Simulation summary

tetragonal KBaNpS₄ (I4mm, no. 107)
functional: r²SCAN+rVV10
calculated least direct gap: 0.95 eV

Ag2MnSnBr6 (R-3)
functional: hybrid DFT (HSE06)
calculated least direct gap: 3.44 eV
calculated band gap with spin-orbit coupling: 3.36 eV

CsLiCd3O4 (Cm)
functional: hybrid DFT (HSE06)
calculated least direct gap: 2.28 eV
calculated band gap with spin-orbit coupling: 2.28 eV

monoclinic Cs₂MgBe₂Se₄ (C2/m, no. 12)
functional: hybrid DFT (HSE06)
calculated least direct gap: 3.37 eV
calculated band gap with spin-orbit coupling: 3.35 eV

rhombohedral Cs₂B₁₂Cl₁₂ (R-3, no. 148)
functional: hybrid DFT (HSE06)
calculated least direct gap: 4.43 eV
calculated band gap with spin-orbit coupling: 4.42 eV

MgB4 (Pnma)
functional: revPBE+D3
calculated least direct gap: 0.86 eV

trigonal W₇Te₁₂S₁₄ (P3, no. 143)
functional: hybrid DFT (HSE06)
calculated least direct gap: 1.19 eV

orthorhombic AgAlSe₂ (P2₁2₁2₁, no. 19)
functional: hybrid DFT (HSE06)
calculated least direct gap: 2.58 eV
experiment: AgAlSe2 (I-42d): band gap = 2.7 eV (powder, diffuse reflectance)

tetragonal K₂(N₃)Br (P4/mbm, no. 127)
functional: hybrid DFT (HSE06)
calculated least direct gap: 5.06 eV
calculated band gap with spin-orbit coupling: 5.07 eV

Cu(OH)Cl (P21/c)
functional: hybrid DFT (HSE06)
calculated least direct gap: 3.33 eV

tetragonal Hf₂Pt₂InSb (I-42d, no. 122)
functional: hybrid DFT (HSE06)
calculated least direct gap: 1.18 eV
calculated band gap with spin-orbit coupling: 1.10 eV
calculated least direct gap with spin-orbit coupling: 1.10 eV

orthorhombic Rb₂RuO₄ (Pnma, no. 62)
functional: hybrid DFT (HSE06)
calculated least direct gap: 2.69 eV

orthorhombic Ag₂SnTe₂S (Cmc2₁, no. 36)
functional: hybrid DFT (HSE06)
calculated least direct gap: 0.66 eV
calculated band gap with spin-orbit coupling: 0.52 eV
calculated least direct gap with spin-orbit coupling: 0.54 eV

orthorhombic CsYMnSe₃ (Cmcm, no. 63)
functional: hybrid DFT (HSE06)
calculated least direct gap: 3.07 eV

tetragonal Sr₂ZnSn₂OS₆ (P-42₁m, no. 113)
functional: r²SCAN, corrected for spin-orbit coupling
calculated least direct gap: 2.49 eV
experiment: band gap = 3.52 eV

orthorhombic CsAuNpTe₃ (Cmcm, no. 63)
functional: hybrid DFT (HSE06)
calculated least direct gap: 1.30 eV

CaAl2Si2-type BaCd₂As₂
functional: hybrid DFT (HSE06)
calculated least direct gap: 0.98 eV
calculated band gap with spin-orbit coupling: 0.89 eV
experiment: band gap = 0.73 eV (powder, photoluminescence)

Sr2CdTeO6 (P21/c)
functional: DFT (r2SCAN)
calculated least direct gap: 2.67 eV
experiment: band gap = 3.8 eV (powder, diffuse reflectance)

Zn2GeS4 (I-4)
functional: hybrid DFT (HSE06)
calculated least direct gap: 3.11 eV
calculated band gap with spin-orbit coupling: 3.08 eV

NaF2 (Immm)
functional: hybrid DFT (HSE06)
calculated least direct gap: 4.01 eV

monoclinic Ac₅U₂S₁₂ (C2/m, no. 12)
functional: hybrid DFT (HSE06)
calculated least direct gap: 0.34 eV

monoclinic CaY₂PtO₆ (P2₁/c, no. 14)
functional: hybrid DFT (HSE06)
calculated least direct gap: 4.07 eV
calculated band gap with spin-orbit coupling: 3.94 eV
calculated least direct gap with spin-orbit coupling: 3.99 eV

NaBaBSe3 (C2/m)
functional: hybrid DFT (HSE06)
calculated least direct gap: 2.84 eV
calculated band gap with spin-orbit coupling: 2.60 eV

monoclinic KB₃O₅ (P2₁/c, no. 14)
functional: vdW-DF-cx
calculated least direct gap: 5.45 eV